Simulation summary

Formula; Space group; Case; Theory; Calculated band gap [eV]; experiment
Cs3GeTe3; C2/c, monoclinic; -; an optimally tuned hybrid with spin-orbit coupling; 2.44; -
LaSF; P-6m2, hexagonal; -; DD-r2SCANH+SOC; 3.10; LaSF (P4/nmm): band gap 2.8 eV (optical absorption edge)
Na5InF8; I-4; -; sX-LDA; 6.90; -
LaNiCu2; P-1, triclinic; (001) face, 12.0 Å thick film; r2SCAN+rVV10; 0.00; -
BaAg2InSn; Imm2, orthorhombic; -; r2SCAN; 0.00; -
NaZn2AlS4; I-42m, tetragonal; -; DD-r2SCANH with spin-orbit coupling; 4.47; -
MgBeCd4Se2Te4; C2, monoclinic; +2% [010] uniaxial strain, lateral dimensions fixed; PBE0; 2.29; -
Hf4SeS3Te4; Cm, monoclinic; -; vdW-DF-C09; 0.00; -
LiCuS; F-43m, cubic; -; DD-r2SCANH; 2.36; LiCuS (phase not stated): optical gap 2.5 eV (assuming forbidden direct transition, sputtered film, optical transmission and reflection)
CsAu; Fm-3m, cubic; -; HSE06; 2.36; CsAu (Pm-3m): optical gap 2.6 eV (optical absorption)
CsZnNpS3; Cmcm, orthorhombic; -; HSE06; 1.71; -
tarapacaite (K2CrO4); -; -; MS2; 3.32; -